Calculated properties

r2SCAN run on ZnCaNCl [No. 63] finished: cell volume per atom = 20.6 Å^3/atom
r2SCAN run on NbTiO4 [No. 119] finished: cell volume per atom = 12.4 Å^3/atom
r2SCAN+U run on brannerite-type MnV2O6 [C2/m] finished: cell volume per atom = 11.3 Å^3/atom; vs experimental value: volume 11.39 Å³/atom (diffraction)
r2SCAN run on Be3NiMgLi [No. 160] finished: cell volume per atom = 11.1 Å^3/atom